Computed values

r2SCAN meta-GGA predicts that the (100) surface of Sc4Mg3Ni in P4/mmm (ending in half a plane of Sc over Mg3Ni) has a surface energy per unit area of 1.4 J m-2. r2SCAN+rVV10 gives Br$_{6}$LaNa$_{2}$Rb in No. 146 an average QTAIM atomic volume of Rb of 29.2 Å3, an average QTAIM atomic volume of Na of 9.6 Å3, an average QTAIM atomic volume of La of 22.4 Å3 and an average QTAIM atomic volume of Br of 44.1 Å3. HSE06 hybrid DFT predicts that Br$_{6}$Cs$_{2}$KSn in No. 87 has a magnitude of the largest Sn magnetic moment within atomic spheres of 0.25 Bohr magnetons. r2SCAN+U gives Cl$_{4}$CsU in No. 15 a minimum U–Cl interatomic distance of 2.87 angstrom and a minimum Cs–Cl interatomic distance of 3.54 angstrom. r2SCAN meta-GGA predicts that CdInY in No. 186 has an average QTAIM atomic volume of Y of 18.2 Å3, an average QTAIM atomic volume of Cd of 26.9 Å3 and an average QTAIM atomic volume of In of 30.1 Å3. r2SCAN meta-GGA gives La2IrGa12 in P4/nbm an electric field gradient V$_{zz}$ at La of 2.39 ×10²¹ V/m², an EFG asymmetry parameter η at the La site of 0.58, a magnitude of the La quadrupole coupling constant of 11.9 MHz and a highest-frequency La NQR line of 2.46 MHz. PET-MAD-S 1.6 (machine-learned potential) predicts that AlCdInTe$_{4}$ in No. 82 has a G$_{Hill}$ of 14.84 GPa, an aggregate Young's modulus Y (VRH) of 37.50 GPa, a C$_{11}$ of 39.05 GPa, a C$_{12}$ of 15.27 GPa, a C$_{13}$ of 22.81 GPa and a C$_{33}$ of 38.78 GPa. DFT (PBEsol) gives AgPb2Br5 in C2/c a lowest zone-centre optic mode frequency (negative when imaginary) of 22.84 cm-1, a direction-averaged optical dielectric constant of 6.574 and a polarization-averaged long-wavelength refractive index of 2.564. HSE06 hybrid DFT gives AlPtTa in No. 216 a theoretical band gap of 1.2 eV. r2SCAN+rVV10 predicts that Sb-Se-Ge glass (47 at.% Se and 5 at.% Ge, balance Sb) (remark: a learned potential made the glass) has a constant-volume specific heat (harmonic approximation, 100 K) of 0.195 J/(g K), a constant-volume specific heat (harmonic approximation, 150 K) of 0.222 J/(g K), a constant-volume specific heat (harmonic approximation, 200 K) of 0.234 J/(g K), a constant-volume specific heat (harmonic approximation, 250 K) of 0.240 J/(g K), a constant-volume specific heat (harmonic approximation, 300 K) of 0.243 J/(g K) and a constant-volume specific heat (harmonic approximation, 400 K) of 0.247 J/(g K). r2SCAN meta-GGA predicts that CuIn$_{3}$Mg$_{2}$ in No. 63 has an electric field gradient V$_{zz}$ at Mg of 0.81 ×10²¹ V/m², an EFG asymmetry parameter η at the Mg site of 0.21, a magnitude of the Mg quadrupole coupling constant of 3.90 MHz, a highest-frequency Mg NQR line of 1.16 MHz, an electric field gradient V$_{zz}$ at Cu of 1.75 ×10²¹ V/m² and an EFG asymmetry parameter η at the Cu site of 0.43. r2SCAN meta-GGA predicts that Ag$_{2}$B$_{2}$S$_{3}$Se in No. 5 has a longitudinal piezoelectric e constant maximised over direction of 0.26 C/m², an effective d$_{33}$ along the optimum direction of 6.6 pC/N, a magnitude of the hydrostatic piezoelectric strain constant of 1.6 pC/N, an effective g$_{33}$ along the optimum direction of 69.9 mV m/N, a largest electromechanical coupling k_t² of 0.6 % and a largest effective transverse piezoelectric coefficient of a clamped film of 0.43 C/m². r2SCAN+rVV10 gives BiOCl on MoSSe an E$_{b}$ of 13.9 meV/Å², a vdW gap width of 3.43 angstrom and a potential step due to the interface dipole of -0.101 eV. HSE06+SOC predicts that p-type transport in BST 50/50 (BaSrTi$_{2}$O$_{6}$) in No. 107 has an absolute Seebeck coefficient S(T = 600 K) at doping level N = 1e+18 cm⁻³ of 724 uV/K, an absolute Seebeck coefficient S(T = 600 K) at doping level N = 1e+19 cm⁻³ of 526 uV/K, an absolute Seebeck coefficient S(T = 600 K) at doping level N = 1e+20 cm⁻³ of 330 uV/K and an absolute Seebeck coefficient S(T = 600 K) at doping level N = 1e+21 cm⁻³ of 158 uV/K. r2SCAN+rVV10 gives Ag$_{4}$SbSe$_{4}$ in No. 12 a formation energy from the elements of -0.1 eV atom⁻¹. r2SCAN meta-GGA gives Ag$_{2}$GaMg in No. 123 a real part ε$_{1}$ of the complex permittivity for 633 nm light of -21 and an imaginary relative permittivity (2nk) at 633 nm of 10. r2SCAN+DMFT at 600 K predicts that N$_{4}$Ti$_{6}$Zn in No. 63 has a minimum of the magnetic-ion character at the VBM and at the CBM (DMFT, 0 if gapless or if the gap is set by a wide band) of 0.00 %. r2SCAN with HSE06 band edges predicts that Mg on In's site in ScInO3 in R-3 (in the growth that favours it most) (remark: further charges may be stable) has a formation energy in the +1 charge state with the Fermi level at the valence band maximum of 2.73 eV, a formation energy in the 0 charge state with the Fermi level at the valence band maximum of 1.76 eV and a formation energy in the -1 charge state with the Fermi level at the valence band maximum of 2.80 eV. r2SCAN meta-GGA predicts that Li2HfWO6 in R3 has a magnetic moment per atom of 0.0 μ_B/atom. TM predicts that BaCrO4 in I41/a (-1.5% uniaxial strain along [100], other dimensions held) has a theoretical min. direct gap of 2.624 eV. As measured, unstrained BaCrO4 (Pnma) has an optical gap of 2.63 eV (at an unstated temperature). r2SCAN+rVV10 gives AuGe$_{3}$Te$_{4}$ in No. 38 a bare intraband plasma frequency ħω_p of 4.90 eV, a lowest bare plasma energy over all polarisations of 4.54 eV, an energy of the lowest-lying plasmon of 16.81 eV, a plasmonic figure of merit −ε′/ε″ at 633 nm of 0.48, a total solar absorptance of an opaque surface of 26 % and a light transmittance τ$_{v}$ of a 10 nm layer of 11 %. r2SCAN+SOC gives Ni$_{4}$Pd$_{5}$ in No. 139 a μ$_{orb}$ of Ni (spins ∥ c) of 0.065 Bohr magnetons and a m$_{orb}$(Ni) for M ∥ a of 0.065 Bohr magnetons. HSE06 hybrid DFT gives Sc on the Zr site in ZrO$_{2}$ glass (remark: this method missed its lab check; a learned potential made the glass) a site-to-site standard deviation of the vertical transition level (0 → -1) relative to the valence band maximum of 0.27 eV. r2SCAN+rVV10 predicts that Cl$_{3}$Cs$_{2}$Tl in No. 167 has a VB1–VB2 splitting of 0.86 eV. r2SCAN+rVV10 shifted to the HSE06 gap predicts that NaTl3Np3S8 in R-3m has a refractive index perpendicular to the c axis at 589 nm of 2.86 and a n$_{c}$(589 nm) of 2.68. r2SCAN meta-GGA gives Eu$_{2}$LiO$_{4}$Sm in No. 62 a C$_{11}$ of 193 GPa, a C$_{12}$ of 64.0 GPa, a C$_{13}$ of 57.7 GPa, a C$_{22}$ of 209 GPa, a C$_{23}$ of 47.9 GPa and a C$_{33}$ of 177 GPa. PET-OMat, Reuss's bound at 300 K, on a structure that the potential relaxed and DFT didn't predicts that hexagonal lanthanum(III) oxide in No. 164 has a bulk modulus K of 99 GPa. In the lab, La2O3 (P-3m1) shows a bulk modulus of 113 GPa (powder, high-pressure equation of state). HSE06+SOC gives HgGeS in Pmmn a σ$_{aa}$/τ at zero doping and T = 300 K of 46 ×10¹⁸ per Ω m s, a σ$_{aa}$/τ at zero doping and T = 600 K of 49 ×10¹⁸ per Ω m s, a σ$_{aa}$/τ at zero doping and T = 900 K of 53 ×10¹⁸ per Ω m s, a conductivity-to-relaxation-time ratio (undoped, b direction, 300 K) of 37 ×10¹⁸ per Ω m s, a conductivity-to-relaxation-time ratio (undoped, b direction, 600 K) of 41 ×10¹⁸ per Ω m s and a conductivity-to-relaxation-time ratio (undoped, b direction, 900 K) of 48 ×10¹⁸ per Ω m s. r2SCAN meta-GGA gives the Mössbauer hyperfine parameters of 193Ir in Ir$_{3}$Lu$_{5}$ in No. 193 an isomeric shift of iridium referred to Ir metal of 2.32 mm/s. vdW-DF3-opt2 predicts that Au$_{2}$CuSn$_{3}$ in No. 182 has a DOS within ~0.4 eV of E$_{F}$ of 0.361 states/eV per atom. r2SCAN+SOC gives n-type conduction in α-lithium nitridoborate an absolute Seebeck coefficient S(T = 300 K) at doping level N = 1e+18 cm⁻³ of -557 uV/K, an absolute Seebeck coefficient S(T = 300 K) at doping level N = 1e+19 cm⁻³ of -360 uV/K, an absolute Seebeck coefficient S(T = 300 K) at doping level N = 1e+20 cm⁻³ of -173 uV/K and an absolute Seebeck coefficient S(T = 300 K) at doping level N = 1e+21 cm⁻³ of -48 uV/K. r2SCAN and HSE06 gives scheelite gadolinium orthovanadate a max. polar LO freq. of 928 cm-1.